DFT results

SCAN predicts that Mg$_{2}$BaSb$_{2}$ (space group #164) has a cell volume per atom of 32 Å³ per atom. As measured, it has a volume of 31.92 Å³/atom (diffraction).

HSEsol+SOC predicts that Cu$_{2}$MgGeSe$_{3}$Te (space group #8) has a cell volume per atom of 23 Å³ per atom.

r²SCAN gives InYCaSrTe$_{4}$ (space group #10) a cell volume per atom of 35 Å³ per atom.

r²SCAN gives Ga$_{5}$Pd$_{2}$Ca (space group #71) a cell volume per atom of 18 Å³ per atom.

PBEsol gives SrNd$_{3}$N (space group #221) a cell volume per atom of 26 Å³ per atom.

SevenNet-0 (machine-learned potential) predicts that NiSiGe (space group #123) (superlattice period 2 + 2) has a cell volume per atom of 15 Å³ per atom.

r²SCAN gives LiCu2O2 (space group Pnma) a cell volume per atom of 10 Å³ per atom.

r²SCAN gives Nb$_{6}$Ta$_{5}$Hf (space group #71) a cell volume per atom of 18 Å³ per atom.